First-principles data

| crystal | space group | case | theory | remark | result | measured |
|---|---|---|---|---|---|---|
| monoclinic ordered RbCl0.8I0.2 (100) | C2/m, monoclinic | 6.8 Å thin film | vdW-DF2 | - | CBM depth below vacuum 2.63 eV | - |
| rhombohedral CInNb2 | R3m, rhombohedral | - | DFT (r2SCAN) | - | mean ε2 over 800–2500 nm (interband only, no Drude term) 21 | - |
| monoclinic MnRbSbTe3 | P2_1/m, monoclinic | - | r²SCAN+rVV10 | - | number of electrons in occupied 5p states per Sb atom 2.6; number of electrons in occupied 5s states per Te atom 1.8; occupied Te 5s band center relative to the valence band maximum -10.65 eV; number of electrons in occupied 5p states per Te atom 4.7; occupied Te 5p band center relative to the valence band maximum -2.05 eV | - |
| tetragonal Au3PdY2 | P4mm, tetragonal | - | DFT (LDA) | - | modulus of rigidity 45 GPa; elastic modulus 122 GPa | - |
| rhombohedral CuMo3RhTi3 | R3, rhombohedral | - | PET-MAD-S 1.6 (machine-learned potential) | - | GH 90.14 GPa; isotropic Young's modulus in the Voigt–Reuss–Hill (VRH) scheme 230.0 GPa; C11 287.8 GPa; C12 108.6 GPa; C13 118.8 GPa; C33 269.5 GPa | - |
| trigonal SnTe4Ti | P3m1, trigonal | -1.5% isotropic strain within the (0001) plane | r²SCAN+rVV10 | - | calculated electronic band gap 0.00 eV | - |
| monoclinic PbSiSnSr2 | Pm, monoclinic | at the lattice parameters of Sr2SnSiGe | DFT (r2SCAN) | - | lowest zone-centre optic mode frequency (negative when imaginary) 53.27 1/cm | - |
| orthorhombic Au5Pd2V | Pbam, orthorhombic | - | DFT (r2SCAN) | - | vanadium electric field gradient (Vzz) 0.85 ×10²¹ V/m²; EFG asymmetry parameter η at the V site 0.29; magnitude of the V quadrupole coupling constant 1.07 MHz; highest V NQR frequency 0.227 MHz; palladium electric field gradient (Vzz) -2.35 ×10²¹ V/m²; EFG asymmetry parameter η at the Pd site 0.16 | - |
| TiPd3Au2 | Cmmm | - | PET-OMat-S (machine-learned potential) | - | volume 16.0 A^3/atom | - |
| orthorhombic Ca2Nb2O7 | Cmc2_1, orthorhombic | - | DFT (r2SCAN) | - | me* along a 0.73 m0; electron effective mass me* along the c direction 4.5 m0; effective mass of electrons along the crystallographic b axis 15 m0 | - |
| orthorhombic AuC4Ti6 | Cmcm, orthorhombic | - | DFT (r2SCAN) | - | density of states at the Fermi level 0.36 per eV per atom | - |
| orthorhombic indium oxyfluoride (011) on top of cubic lanthanum phosphide (100) | - | - | r²SCAN+rVV10 | - | work of separation per unit area 0.97 J/m2; smallest cross-interface atomic separation 2.41 angstrom; interface dipole potential step ΔV 0.43 eV | - |
| tetragonal CaNO2Ta (100) | I4/mcm, tetragonal | 8.1 Å thin film | HSEsol | - | calculated lowest direct bandgap 2.796 eV | bulk CaNO2Ta (orthorhombic perovskite, Pnma): band gap 2.4 eV (powder, diffuse reflectance) |
| tetragonal AlCaGa2Zn | I-4m2, tetragonal | +3% isotropic strain within the (001) plane | BEEF-vdW | - | volume 20.9 A^3/atom | - |
| amorphous 88.3SiO2-8.9Al2O3-2.8B2O3 (mol%) | - | - | r²SCAN with HSE06's shift | a learned potential made the glass | calculated optical gap E_opt from Tauc extrapolation 7.218 eV; n at 633 nm 1.484 | - |
| nickel(001)/spinel-structured zinc aluminate (001) stack | - | - | r²SCAN+rVV10 with HSE06 band edges | - | electron injection barrier 2.67 eV | - |
| rhombohedral AgBiO2 | R-3m, rhombohedral | - | DFT (PBEsol) | - | lowest zone-centre optic mode frequency (negative when imaginary) 44.96 1/cm; average high-frequency dielectric constant 6.692; polarization-averaged long-wavelength refractive index 2.587; refractive index difference ne − no -0.300 | - |
| antiperovskite HNa3Te | - | - | DFT (PBEsol) | - | εs 12.3 | - |
| orthorhombic O6Pd2Ti | Cmmm, orthorhombic | - | r²SCANh | - | calculated electronic band gap 0.51 eV | - |
| tetragonal FeMn4 | I4/m, tetragonal | at the lattice parameters of FeNi4 | DFT (r2SCAN) | doubtful | lowest zone-centre optic mode frequency (negative when imaginary) -375.7 1/cm | - |
| AgNb2F12 | P-1 | - | r²SCAN+rVV10 | - | mean atoms-in-molecules (AIM) basin volume for Ag 14.9 Å³; mean atoms-in-molecules (AIM) basin volume for Nb 8.6 Å³; mean atoms-in-molecules (AIM) basin volume for F 14.7 Å³ | - |
| Gd2Pt4ZnSi3 | P-4m2 | - | DFT (r2SCAN) | - | density of states at the Fermi level 0.44 per eV per atom | - |
| monoclinic Ga2LuRu | P2_1/m, monoclinic | 99Ru Mössbauer spectroscopy | DFT (r2SCAN) | - | isomer shift (IS) at the Ru site relative to Ru metal -0.34 mm/s; ruthenium nuclear quadrupole coupling e²Qq -0.36 mm/s; ruthenium electric field gradient (Vzz) -4.64 ×10²¹ V/m²; EFG asymmetry parameter η at the Ru site 0.23 | - |
| trigonal Mg2S2Sc2Se3 | P-3m1, trigonal | - | PET-OMat-S+D3(BJ) (machine-learned potential) | - | lowest zone-centre optic mode frequency (negative when imaginary) -27.59 1/cm | - |